Computed values

Experimentally, Bi2Se3 (R-3m) at ambient pressure has a volume of 28.38 Å³/atom (diffraction). SevenNet-0+D3(BJ) (machine-learned potential) gives Bi2Se3 (C2/m) (at 2 GPa) an atomic volume of 25.9 Å^3/atom. r2SCAN+rVV10 predicts that TlKGeTe$_{2}$S (#12) has an average atomic basin volume of potassium from Bader analysis of 23.1 Å3, an average atomic basin volume of thallium from Bader analysis of 32.5 Å3, an average atomic basin volume of germanium from Bader analysis of 16.7 Å3, an average atomic basin volume of tellurium from Bader analysis of 46.5 Å3 and an average atomic basin volume of sulfur from Bader analysis of 32.1 Å3. r2SCAN meta-GGA gives MgGa2S4 (I-4) a minimum gallium–sulfur bond distance d$_{min}$ of 2.28 Å and a minimum magnesium–sulfur bond distance d$_{min}$ of 2.46 Å. r2SCAN meta-GGA gives strontium tantalum oxynitride (#9) a calculated E$_{g}$ of the non-polar reference phase of 0.97 eV. HSE06 hybrid DFT predicts that Al$_{6}$Cu$_{2}$NiCoIr$_{2}$ (#107) has an atomic volume of 12.7 Å^3/atom. r2SCAN + SOC predicts that n-type carriers in huntite-type YSc$_{3}$B$_{4}$O$_{12}$ (remark: The electrons are so heavy that they may hop rather than move in bands, which the calculation assumes) has a 300 K Seebeck coefficient when doped to 1e+18 carriers per cubic centimeter of -790 μV K⁻¹, a 300 K Seebeck coefficient when doped to 1e+19 carriers per cubic centimeter of -592 μV K⁻¹, a 300 K Seebeck coefficient when doped to 1e+20 carriers per cubic centimeter of -393 μV K⁻¹ and a 300 K Seebeck coefficient when doped to 1e+21 carriers per cubic centimeter of -192 μV K⁻¹. DFT (PBEsol) predicts that Nb (Fddd) (at 6 GPa) has a longest Nb bond length in the first coordination shell of 2.970 Å and a ΔV/V of -3.123 %. HSE06 hybrid DFT predicts that an Au interstitial defect in Si$_{0.3333}$O$_{0.6667}$ glass (averaged over sites) (remark: this method failed its lab check; a learned potential made the glass; HSE06 spreads holes too much in silica) has a trap level E$_{t}$ − E$_{v}$ (+1/0) of 3.71 eV, a trap depth E$_{c}$ − E$_{t}$ (+1/0) of 3.78 eV, a trap level E$_{t}$ − E$_{v}$ (0/−1) of 5.00 eV, a trap depth E$_{c}$ − E$_{t}$ (0/−1) of 2.49 eV, a trap level E$_{t}$ − E$_{v}$ (+1/−1) of 4.36 eV and a trap depth E$_{c}$ − E$_{t}$ (+1/−1) of 3.14 eV. r2SCAN meta-GGA predicts that PbMg4Te2SSe2 (Cm) has a hole effective mass m$_{h}$* harmonically averaged over directions of 0.437 m_0, a maximum zone-centre phonon frequency ω$_{max}$ of the modelled cell of 255.9 1/cm and a mixing enthalpy with respect to C2/m PbMg$_{4}$S$_{3}$Se$_{2}$ and C2/m PbMg$_{4}$Te$_{3}$Se$_{2}$ of 24.45 meV per atom. r2SCAN meta-GGA predicts that AlMn$_{2}$Si (#47) has an unscreened plasma energy of the conduction electrons of 3.72 eV, an unscreened plasma energy (minimum over polarisation directions) of 2.45 eV, an energy of the lowest plasmon mode of 18.65 eV, a percentage of solar radiation absorbed by an opaque slab of 45 %, a fraction of daylight transmitted by a 10-nm-thick film of 22 % and a hyperbolic window width of 0.04 eV. r2SCAN meta-GGA predicts that HfAg$_{2}$CaO$_{4}$ (#15) has a magnetic moment per atom of 0.00 μB/atom. r2SCAN meta-GGA gives NbCo2Pt (P4/mmm) a Nb spin moment magnitude (with SOC) of 0.33 μB, a Co spin moment magnitude (with SOC) of 0.82 μB and a net spin moment with SOC of 0.96 μB per formula unit. r2SCAN with HSE06 band edges predicts that a Li dopant on a Be site in Be$_{2}$ZnS$_{3}$ (#43) (Wyckoff position 8a (0, 0, 0.5)) (remark: further charges may be stable) has an unpaired electron count at charge 0 of 1 and an unpaired electron count at charge -1 of 0.00. TASK predicts that Al$_{3}$Co$_{4}$Ge (#47) (uniaxial strain ∥ [001]: -2%) has a magnetic moment per atom of 0.21 μB/atom. r2SCAN meta-GGA predicts that Al$_{2}$Au$_{3}$Pd$_{2}$ (#12) has an elastic modulus c$_{46}$ of 0.5 GPa. SCAN gives Pb$_{3}$Sn$_{5}$Si$_{2}$ (#44) (ε$_{biax}$ = -3% in the (010) plane) a D(E) averaged from about 0.2 eV below to about 0.2 eV above E$_{F}$ of 0.129 states/eV per atom and an average in-plane stress (tensile positive) of -2.354 GPa. r2SCAN + SOC gives Ge$_{2}$TeS$_{2}$ (#9) a Seebeck coefficient S (undoped, DOS scattering, 900 K) of 31 μV K⁻¹. HSE06 hybrid DFT gives PtCoLa$_{2}$C (#123) a B$_{0}$ of 110 GPa. r2SCAN meta-GGA predicts that molybdic oxide (#7) has a lattice vibrational free energy at 50 K of 76 meV per atom, a lattice vibrational free energy at 100 K of 75 meV per atom, a lattice vibrational free energy at 200 K of 66 meV per atom, a lattice vibrational free energy at 298 K of 50 meV per atom, a lattice vibrational free energy at 600 K of -32 meV per atom and a lattice vibrational free energy at 1000 K of -194 meV per atom. r2SCAN meta-GGA predicts that HoLiGe (#189) has an rms displacement of Li along c at 298 K of 0.105 Å, a r.m.s. amplitude of thermal vibration of Li transverse to the c-axis at T = 298 K of 0.112 Å, an rms displacement of Ho along c at 298 K of 0.079 Å, a r.m.s. amplitude of thermal vibration of Ho transverse to the c-axis at T = 298 K of 0.083 Å, an rms displacement of Ge along c at 298 K of 0.074 Å and a r.m.s. amplitude of thermal vibration of Ge transverse to the c-axis at T = 298 K of 0.085 Å. revTPSS predicts that GaInAg$_{2}$GeO$_{6}$ (#5) (remark: doubtful: it includes the strain energy of another functional's geometry) has an E$_{form}$ of -1.21 eV per atom. r2SCAN+rVV10 gives AgLaSr$_{2}$Se$_{4}$ (#10) a principal component of the electric field gradient at the silver site of 2.45 ×10²¹ V/m², an EFG asymmetry parameter η at the Ag site of 0.26, a principal component of the electric field gradient at the lanthanum site of -4.33 ×10²¹ V/m², an EFG asymmetry parameter η at the La site of 0.61, an absolute value of eQV_zz/h at the lanthanum nucleus of 21.5 MHz and a position of the highest-frequency peak in the lanthanum NQR spectrum of 4.44 MHz. r2SCAN meta-GGA gives Co4TmB (P6/mmm) a bare plasma frequency ω$_{pl}$ of 3.40 eV, a √⟨v_F²⟩ of 3.06 ×10⁵ m/s, a product of electrical resistivity ρ and carrier mean free path λ of 15.6 ×10⁻¹⁶ Ω m², a smallest principal plasma frequency of 2.95 eV, a plasma frequency along the direction where it is highest of 4.16 eV and a product of resistivity and electron mean free path along the most favourable axis of 13.9 ×10⁻¹⁶ Ω m². r2SCAN+rVV10 with HSE06 band edges gives P-4m2 CdZnTe2(100) [zincblende (110)] on Cmcm SnSe(010) a valence band discontinuity ΔE$_{v}$ (positive if higher in CdZnTe$_{2}$) of -0.46 eV and a conduction band discontinuity ΔE$_{c}$ (positive if higher in CdZnTe$_{2}$) of 0.58 eV. HSE06 + SOC gives n-type carriers in AlMgY (#189) a largest ratio of power factor to scattering time at room temperature of 2.8 ×10¹⁰ W/(m K² s), a largest ratio of power factor to scattering time at 600 K of 9.4 ×10¹⁰ W/(m K² s) and a largest ratio of power factor to scattering time at 900 K of 15 ×10¹⁰ W/(m K² s). r2SCAN meta-GGA gives B19 MoRh (Pmma) (+2% biaxial strain in the (100) plane) an a-axis lattice constant of 4.348 Å, a length of lattice vector b of 2.793 Å, a unit-cell edge length c of 4.913 Å, a calculated density of 11.07 g/cm3, an average nearest-neighbor distance of 2.694 Å and a distance from molybdenum to the closest atom in its first coordination shell of 2.694 Å. r2SCAN meta-GGA predicts that eta-V$_{3}$Zr$_{3}$N has a 4d-projected local density of states at the Fermi level per eV per zirconium atom of 0.57, a 3d-projected local density of states at the Fermi level per eV per vanadium atom of 1.01 and a 2p-projected local density of states at the Fermi level per eV per nitrogen atom of 0.063. HSE06 hybrid DFT predicts that Bi$_{8}$Sn$_{2}$AuCo$_{9}$Zr$_{6}$Hf$_{4}$ (#81) has a calculated band gap of 1.19 eV. r2SCAN meta-GGA predicts that Al$_{2}$CaSe$_{2}$S$_{2}$ (#66) has a DOS effective mass m$_{d}$* of the conduction band of 1.2 m_0, a N$_{c}$ at room temperature of 3.3e+19 per cm³, a gap to the next-higher conduction band of 0.17 eV, a m$_{h}$ of 0.79 m_0, a hole DOS effective mass of 1.6 m_0 and a valence-band effective DOS at room temperature of 5e+19 per cm³. r2SCAN meta-GGA predicts that the (100) surface of FeCo2Ge2 (Pmma) (ending in half a plane of CoGe2 over FeCo) has a sphere-integrated magnetisation of the outermost cobalt atoms of 1.36 μB and a sphere-integrated magnetisation of the outermost iron atoms of 2.88 μB. r2SCAN+U predicts that WCoSrO$_{6}$ (#5) has a CB effective mass m$_{e}$* at 2° from the a* direction of 9.7 m_0 and an electron effective mass m$_{e}$* along the b direction of 14 m_0. r2SCAN meta-GGA gives RhPtZnAl (P4mm) an average atomic basin volume of rhodium from Bader analysis of 18.8 Å3, an average atomic basin volume of platinum from Bader analysis of 20.8 Å3, an average atomic basin volume of zinc from Bader analysis of 10.3 Å3 and an average atomic basin volume of aluminum from Bader analysis of 4.8 Å3.